Simulation summary

monoclinic MgB₁₂C₂, 600 K by r²SCAN => lattice thermal conductivity within one 100 nm grain (a) 15 W/(m K), lattice thermal conductivity within one 100 nm grain (b) 10 W/(m K), lattice thermal conductivity within one 100 nm grain (c) 14 W/(m K)
Ba4MnTaO8 (Cmmm) by r2SCAN+U and HSE06 => electronic permittivity 4.14, ionic permittivity 15.9, refractive index 2.04, birefringence 0.060, reflectance below the gap 0.116, electronic polarisability 27.1 Å³ per formula unit
monoclinic Au₃Ca₃Si (C2/m) by r²SCAN => colour CIELAB (L*) 76, colour CIELAB (a*) 2, colour CIELAB (b*) 4, colour CIELAB (C*) 4
V6SnSb (Pm-3) by HISS => lowest optical phonon at the zone centre (negative if imaginary) 102.5 cm⁻¹
cubic Nb₃ScBa₄O₁₂ (Im3̄m) by r²SCAN => magnetisation 0.025 T, spin polarisation at Fermi level 13 %
C15H14N2OS2 (P-1) by r2SCAN+rVV10 shifted to the HSE06 gap => refractive index at 589 nm (at 43° from a) 1.70, refractive index at 589 nm (at 37° from c) 1.93, refractive index at 589 nm (at 48° from a) 2.19
Ba2ScWO6 (R-3m) by r2SCAN+U => quadrupole coupling size (Sc) 1.15 MHz, highest NQR line (Sc) 0.246 MHz, field gradient Vzz (W) -28.7 ×10²¹ V/m², field gradient's asymmetry (W) 0.00, field gradient Vzz (O) 2.30 ×10²¹ V/m², field gradient's asymmetry (O) 0.88
monoclinic PZT 80/20 (Cm) by HSE06 => calculated band gap 3.99 eV
Ba2MgSi2O7 (C2/c) by r²SCAN => rms displacement at 298 K (Ba, a) 0.088 Å, rms displacement at 298 K (Ba, b) 0.084 Å, rms displacement at 298 K (Ba, c) 0.088 Å, rms displacement at 298 K (Mg, a) 0.081 Å, rms displacement at 298 K (Mg, b) 0.087 Å, rms displacement at 298 K (Mg, c) 0.077 Å
monoclinic Ag₂Pd₃Y₂ (C2/m) by r²SCAN => elastic constant (C44) 56.8 GPa, elastic constant (C55) 33.1 GPa, elastic constant (C66) 55.0 GPa, elastic constant (C15) -9.8 GPa, elastic constant (C25) 3.2 GPa, elastic constant (C35) 5.5 GPa
orthorhombic VGaMg₂N₄ (Pmn2₁) by r²SCAN => calculated non-polar reference's band gap 0.61 eV
monoclinic FeAs₂O₆ (C2/m) by r2SCAN+U => calculated least direct gap 1.87 eV
orthorhombic GaInS₃ (Cmc2₁), uniaxial [100] strain of -3%, laterally clamped by PBE0-1/3 => calculated smallest direct gap 4.330 eV [measured: unstrained GaInS3 (P61): band gap 2.73 eV (imaging spectroscopic ellipsometry)]
monoclinic Rh₃CuCa₂O₈ (Cm), 300 K by r²SCAN => lattice thermal conductivity (a) 10 W/(m K), lattice thermal conductivity (b) 12 W/(m K), lattice thermal conductivity (c) 9.2 W/(m K)
trigonal In₃La₂Ca (P3̄m1) by r²SCAN => mean Bader basin volume (Ca) 15.7 Å³, mean Bader basin volume (La) 26.5 Å³, mean Bader basin volume (In) 37.6 Å³
orthorhombic NpY₂O₆ (Immm) by r2SCAN+U => calculated least direct gap 1.25 eV, calculated band gap with spin-orbit coupling 0.90 eV